First-principles data

KTlSn2S6 in P1 / hybrid DFT (HSE06) / computed lowest direct bandgap 2.48 eV
post-perovskite NaMgF3 / hybrid DFT (HSE06) / computed lowest direct bandgap 9.10 eV / crystallographic density D_x 3.11 g/cm3 / decomposition energy ΔE_d (compound minus competing phases) 31 meV atom⁻¹ [experiment: NaMgF3 (orthorhombic perovskite, Pnma): density 3.058 g/cm³ (298 K)]
MoSBr in F-43m / hybrid DFT (HSE06) / computed lowest direct bandgap 1.81 eV
half-Heusler YPtSb / hybrid DFT (HSE06) / computed lowest direct bandgap 0.89 eV [experiment: band gap 0.16 eV (high-temperature resistivity)]
BPO4 in Pc / PBE0 / computed lowest direct bandgap 10.07 eV / crystallographic density D_x 2.76 g/cm3 [experiment: BPO4 (high-cristobalite type, I-4): density 2.802 g/cm³ (X-ray density)]
Sr2AlSbO6 in P4/mmm / hybrid DFT (HSE06) / computed lowest direct bandgap 4.02 eV / crystallographic density D_x 5.91 g/cm3 / decomposition energy ΔE_d (compound minus competing phases) 51 meV atom⁻¹
TlAl2AsSe6 in P1 / hybrid DFT (HSE06) / computed lowest direct bandgap 2.18 eV
Ho3SbO3 in C2/m / DFT (r2SCAN) (remark: 4f levels left out) / computed lowest direct bandgap 1.18 eV